Simulation summary

ScTiNiSi2 (space group C2/m) / r2SCAN / volume: 14.9 Å³/atom
Cr3Rh7 (space group Amm2) / r2SCAN / volume: 13.5 Å³/atom
Mg3Al2Si3O12 (space group Ia-3d) / r2SCAN / volume: 9.4 Å³/atom; vs lab value: volume = 9.39 Å³/atom (300 K, diffraction)
ordered Pd4Ga3Sn0.5Ge0.5 (space group R3), (0001) plane strained biaxially by +1% / r2SCAN / volume: 15.5 Å³/atom
Ti2V2Mo3 (space group R-3m) / r2SCAN / volume: 15.3 Å³/atom
ordered HgS0.5Se0.5 (space group R3m), 38% unlike-species pairs, R3m ordering / Stillinger-Weber (force field) / volume: 26.6 Å³/atom
LiBi3O8 (space group Cmmm) / r2SCAN+rVV10 / volume: 12.9 Å³/atom
ordered SiSbTe0.5Se2.5 (space group P1) / optB86b-vdW / volume: 27.4 Å³/atom
Mo3Pt5 (space group Cmmm) / PBEsol / volume: 15.0 Å³/atom
ordered Al0.5Ga1.5TiO5 (space group Cm) / r2SCAN / volume: 10.9 Å³/atom
BaPbTa2Se6 (space group P4/mmm) / vdW-DF3-opt1 / volume: 25.5 Å³/atom
ordered V3Sn0.75Si0.25 (space group Pmmm) / r2SCAN / volume: 14.7 Å³/atom